{"formula": "Ba5Br2Ge2", "sg": "Cmce, #64", "xc": "r2SCAN+rVV10", "Br quadrupolar coupling constant CQ (absolute value) [MHz]": 7.97, "highest NQR transition frequency for Br [MHz]": 4.52}
{"formula": "Ca2S3Sc", "sg": "P-3m1, #164", "xc": "r2SCAN", "daylight transmission at 10 nm thickness [%]": 93, "width of the hyperbolic region [eV]": 0.62, "mean imaginary dielectric constant ε₂ due to interband transitions at wavelengths of 800 to 2500 nm": 4.8}
{"formula": "molybdenum diphosphide", "sg": "C2/m, #12", "xc": "HSE06", "ΔEf [eV atom⁻¹]": -0.58}
{"formula": "(1 1 -1) lanthanum tantalate surface", "sg": "C2/c, #15", "case": "top layer O, then La, from the bulk band edges", "xc": "HSE06", "surface electron affinity χ [eV]": 0.49}
{"formula": "In2P2Sr", "sg": "P6_3/mmc, #194", "xc": "HSE06", "cell volume per atom [Å3/atom]": 26.3, "experimental value": "volume = 25.86 Å³/atom (90 K, diffraction)"}
{"formula": "CoSbO3", "sg": "R-3", "xc": "r2SCAN+U+rVV10", "ΔEf [eV atom⁻¹]": -1.44}
{"formula": "FO5SeSrV", "sg": "Pbca, #61", "xc": "r2SCAN", "shortest V–O bond length [Å]": 1.62, "shortest Se–O bond length [Å]": 1.66, "shortest V–F bond length [Å]": 2.04, "shortest Sr–F bond length [Å]": 2.46}
{"formula": "Mo2Ni3O11Te", "sg": "C2/m, #12", "xc": "r2SCAN+U", "net spin moment [μB/atom]": 0.00}
{"formula": "EuNaPd4", "sg": "F-43m, #216", "xc": "r2SCAN", "calculated band gap [eV]": 0.00}
{"formula": "Cr5P4", "sg": "I4/m, #87", "xc": "r2SCAN", "C16 [GPa]": 17.1}
{"formula": "BiCa12Pd6", "sg": "Im-3, #204", "xc": "r2SCAN", "average Bader volume of Ca [Å^3]": 17.9, "average Bader volume of Pd [Å^3]": 41.6, "average Bader volume of Bi [Å^3]": 68.4}
{"formula": "Cd6SeTe5", "sg": "Cm, #8", "case": "+0.75% (010) biaxial strain", "xc": "r2SCAN", "lowest optical-branch frequency at the BZ center (negative for an imaginary mode) [cm⁻¹]": 26.91}